Neptunium (Np)
First ionization energy: 605 kJ/mol

Bismuth (Bi)
First ionization energy: 703 kJ/mol

Zirconium (Zr)
First ionization energy: 640 kJ/mol

Osmium (Os)
First ionization energy: 814 kJ/mol

Cm
First ionization energy: 578 kJ/mol

Vanadium (V)
First ionization energy: 651 kJ/mol

Radium (Ra)
First ionization energy: 509 kJ/mol

Bromine (Br)
First ionization energy: 1140 kJ/mol

Rubidium (Rb)
First ionization energy: 403 kJ/mol

Beryllium (Be)
First ionization energy: 900 kJ/mol